Computed values

Q: What does r²SCAN give for Na2GeMoN4 (space group I-4) (-0.8% uniaxial strain along [001])?
A: The ε(0) is 12.5.

Task: estimate the PBEsol result for Rb2CdGeSe4 (space group I-42m) (on the lattice of K2CdGeSe4).
Answer: ε(0) 8.8

Q: What does r²SCAN give for Ag2ZnSiO4 (space group Pc)?
A: The ε(0) is 9.5.

Q: What does r²SCAN give for orthorhombic ZrTi3N4O2 (space group Amm2)?
A: The ε(0) is 25.6.

Q: What does r2SCAN and r2SCAN+rVV10 give for Ba4TeSe3 (space group Pmmm)?
A: The ε(0) is 12.4.

Task: estimate the r2SCAN+rVV10 result for MgCdTe2 (space group P-4m2).
Answer: ε(0) 8.7

Task: estimate the r²SCAN result for wurtzite BP (space group P6_3mc) (remark: doubtful).
Answer: ε(0) 8.8
Experimentally, BP (zincblende, F-43m) has a static permittivity of 11 (300 K).

Q: What does PBEsol give for tetragonal AgMg2GaSe4 (space group I-42m)?
A: The ε(0) is 9.0.

Q: What does HSE06 give for monoclinic KNb3O8 (space group P2_1/c)?
A: The ε(0) is 22.5.

Q: What does r²SCAN give for monoclinic AgPdF3 (space group P2_1/m)?
A: The ε(0) is 7.2.

Task: estimate the r²SCAN result for Ca2P2S6 (space group P21/c).
Answer: ε(0) 10.1

Q: What does r2SCAN and r2SCAN+rVV10 give for orthorhombic KHo2CuSe4 (space group Cmcm)?
A: The ε(0) is 14.7.

Task: estimate the PBEsol result for monoclinic Rb2KInBr4 (space group P2/m) (uniaxially strained by +2% along [001]).
Answer: ε(0) 10.2

Task: estimate the r2SCAN and r2SCAN+rVV10 result for Ga3AsTe2Se (space group Cm).
Answer: ε(0) 12.4

Task: estimate the PBEsol result for monoclinic ScGaAl2N4 (space group P2/m).
Answer: ε(0) 34.5

Q: What does r²SCAN give for tetragonal K2SrSnTe4 (space group I-42m) (uniaxially strained by +1.5% along [100])?
A: The ε(0) is 10.4.

Task: estimate the r²SCAN result for orthorhombic ZnP2 (space group Pna2_1).
Answer: ε(0) 9.9
Experiment gives ZnP2 (P21/c) a static permittivity of 9.3 (along c).

Task: estimate the PBEsol result for LaY3Se8 (space group Cm).
Answer: ε(0) 13.9

Q: What does PBEsol give for Mg3HgO4 (space group C2/m) (remark: doubtful)?
A: The ε(0) is 19.3.

Task: estimate the r2SCAN and HSE06 result for monoclinic Er2CuB4O10 (space group P2_1/c).
Answer: ε(0) 9.9

Q: What does r2SCAN+U and HSE06 give for triclinic Fe2P2O7 (space group P-1)?
A: The ε(0) is 9.7.

Task: estimate the LDA result for tetragonal Mg2TeSe (space group P4/mmm) (remark: doubtful).
Answer: ε(0) 40.4

Task: estimate the r²SCAN result for monoclinic BaWO4 (space group P2_1/c).
Answer: ε(0) 16.4
As measured, BaWO4 (scheelite, I41/a) has a static permittivity of 8.1 (ceramic, microwave frequency).

Task: estimate the r2SCAN and r2SCAN+rVV10 result for orthorhombic InAlS3 (space group Cmc2_1).
Answer: ε(0) 9.7

Q: What does r2SCAN+D3(BJ)-ATM give for orthorhombic BaSbO2Cl (space group Cmcm)?
A: The ε(0) is 10.2.

Task: estimate the r²SCAN result for monoclinic CaAlB3O7 (space group Pc).
Answer: ε(0) 18.6

Task: estimate the r2SCAN and r2SCAN+rVV10 result for tetragonal SrCuPS4 (space group I-4).
Answer: ε(0) 10.3

Task: estimate the PBEsol result for monoclinic Na2LaYSe4 (space group P2/m).
Answer: ε(0) 14.7

Task: estimate the r²SCAN result for ZnGa2STe2Se (space group P1) (+1.6% biaxial strain in the (100) plane, other dimensions held).
Answer: ε(0) 10.9

Q: What does r2SCAN+D4 give for trigonal GaSiO3 (space group P-31m) (shear strain of +1.5% between the [0001] and [11-20] directions)?
A: The ε(0) is 7.7.

Task: estimate the PBEsol result for trigonal Pb2MgS3 (space group P-3m1) (remark: doubtful).
Answer: ε(0) 56.7

Q: What does PBE0 give for orthorhombic Li2SiO3 (space group Cmc2_1)?
A: The ε(0) is 6.2.
Measurements on it find a static permittivity of 6.7 (1 kHz to 10 MHz).